DFT results

PuZrF6 (Fm-3m) was studied in r²SCAN, where its site moments (Pu) equals 4.99 μB and its site moments (Zr) equals 0.14 μB.

the calcium aluminum telluride CaAl4Te7 (Pmn21, no. 31) was studied in r2SCAN+rVV10, where its bulk over shear modulus equals 1.54, its longitudinal sound speed equals 2.91 km/s, its transverse sound speed equals 1.72 km/s, its mean sound speed equals 1.90 km/s, its Debye temperature equals 174 K and its minimum lattice thermal conductivity equals 0.33 W/(m K).

Within HSE06, a substitutional Na impurity at the Al site in Al40O60 glass (averaged over sites) (remark: this method failed its lab check; a learned potential made the glass) is found to have a transition level above valence band (0/-1) of 1.57 eV, a transition level below conduction band (0/-1) of 3.89 eV, a transition level above valence band (-1/-2) of 1.43 eV, a transition level below conduction band (-1/-2) of 4.03 eV, a transition level above valence band (0/-2) of 1.50 eV and a transition level below conduction band (0/-2) of 3.96 eV.

Within r²SCAN, the zinc molybdenum oxide ZnMo2O5 (Cm, no. 8) (remark: the magnetic order is undecided) is found to have a largest atomic moment of 1.03 μB, a magnetisation of 0.03 T and a lead of parallel spins over the best other order of 0.0 meV per magnetic atom.

Gd2Mo3O12 (Ia-3d) was studied in r²SCAN, where its volume equals 19.6 Å³/atom. In the lab, Gd2Mo3O12 (C2/c) shows a volume of 13.74 Å³/atom (300 K, diffraction).

A native Zn interstitial in minrecordite CaZn(CO3)2 was studied in r2SCAN with HSE06 band edges (remark: further charges may be stable), where its emission width at 300 K (hole capture at charge +1) equals 0.86 eV.

HfFe3Zn9 intermetallic (C2/m, no. 12) was studied in r²SCAN, where its calculated band gap equals 0.00 eV.

Within TASK, Al3Ga3S6TeSe2 (Cm, no. 8) (+3% biaxial (001) strain at constant perpendicular cell length) is found to have a hole mass (harmonic mean over directions) of 0.918 m_e.

Within r²SCAN, bismuth monotelluride (Fm-3m, no. 225) (+1.5% isotropic strain within the (001) plane) is found to have a volume of 34.7 Å³/atom. As measured, unstrained BiTe (Fm-3m) has a volume of 33.85 Å³/atom (diffraction).

a CaHf0.25Ti0.75O3/SrTiO3 heterostructure, pseudomorphic on CaHf0.25Ti0.75O3(001) was studied in a dielectric-dependent hybrid with spin–orbit coupling, where its hole barrier from the first layer into the second equals -0.270 eV, its calculated first layer's gap equals 4.083 eV and its calculated second layer's gap equals 3.536 eV.

Within r2SCAN+rVV10, CmBr2F (R3m, no. 160) is found to have an energy above hull of 0.0 meV/atom, a cohesive energy of 4.82 eV/atom, a density of 7.01 g/cm³, a net moment of 7 μB per formula unit and a formation energy with spin-orbit coupling of -2.799 eV/atom.

Within r2SCAN shifted to the HSE06 gap, Mg2InCr3S8 (R-3m) is found to have a refractive index at long wavelengths of 2.56, an electronic permittivity of 6.53, a refractive index at 589 nm of 2.77, a birefringence at long wavelengths of 0.049, a birefringence at 589 nm of 0.078 and an onset of direct absorption at 1 per μm of 2.80 eV.

Within r²SCAN, Nd2O2(O2) (C2/m, no. 12) (temperature: 300, carriers: electrons, doping: 19) is found to have a ratio of the best axis's peak power factor with electrons at 300 K by AMSET to the worst axis's at that doping of 3.0, a peak figure of merit with electrons at 300 K for an assumed lattice of 0.33, an electrons' deformation potential of 1.0 eV, an electronic permittivity, as AMSET was given it of 4.1, a static permittivity, as AMSET was given it of 13.0 and a polar phonon's effective energy of 59 meV.

Within r²SCAN, tetragonal Zr2Cu is found to have a formation energy of -0.14 eV/atom. When it is measured, the formation enthalpy is -32.85 kJ/mol (high-temperature calorimetry).

Within LDA, half-Heusler MgPtSb (F-43m, no. 216) is found to have a volume of 20.1 Å³/atom.

Mg3Pt4In intermetallic (I4/mmm, no. 139) was studied in r²SCAN, where its states at the Fermi level equals 0.20 per eV per atom.

Interstitial H in Zn5Te4S (Imm2) (in the growth that favours it most) was studied in r2SCAN+rVV10 with HSE06 band edges, where its formation energy with Fermi level in mid gap equals 1.83 eV.

The (010) facet of sodium chromium fluoride Na2CrF4 (P21/c, no. 14) (film thickness 9.4 Å) was studied in GGA-PBEsol, where its surface electron affinity equals 1.58 eV.

Within r²SCAN, NaYTiO4 (Pbcm) is found to have a field gradient Vzz (Ti) of -1.30 ×10²¹ V/m², a field gradient's asymmetry (Ti) of 0.83, a quadrupole coupling size (Ti) of 7.74 MHz and a highest NQR line (Ti) of 1.54 MHz.

Within HSE06 with spin–orbit coupling, hole carriers in copper scandium sulfide CuScS2 (P3m1, no. 156) is found to have a highest power factor over relaxation time (300 K) of 14 ×10¹⁰ W/(m K² s), a highest power factor over relaxation time (600 K) of 36 ×10¹⁰ W/(m K² s) and a highest power factor over relaxation time (900 K) of 64 ×10¹⁰ W/(m K² s).

the calcium bismuth selenide CaBi2Se4 (R-3m, no. 166) was studied in HSE06 with spin–orbit coupling, where its undoped Seebeck coefficient (300 K) equals -383 μV/K, its undoped Seebeck coefficient (600 K) equals -234 μV/K and its undoped Seebeck coefficient (900 K) equals -176 μV/K.

the vanadium iron germanide VFe14Ge (Cmmm, no. 65) was studied in r²SCAN, where its largest atomic moment equals 2.82 μB, its magnetisation equals 2.07 T and its size of the spin polarisation at Fermi level equals 37 %.

Within phonons at Γ and the response to a field (r2SCAN), cesium fluorosulfite (Pnma, no. 62) is found to have a static permittivity, as AMSET was given it of 5.5 and a polar phonon's effective energy of 21 meV.

Within r²SCAN, TiMoB4 (P6/mmm) (partner: sapphire(0001)) is found to have a work of adhesion to sapphire(0001) by r2SCAN of 0.76 J/m², a wetting ratio with sapphire(0001) by r2SCAN of 0.19 and an energy of the interface with sapphire(0001) by r2SCAN of 3.10 J/m².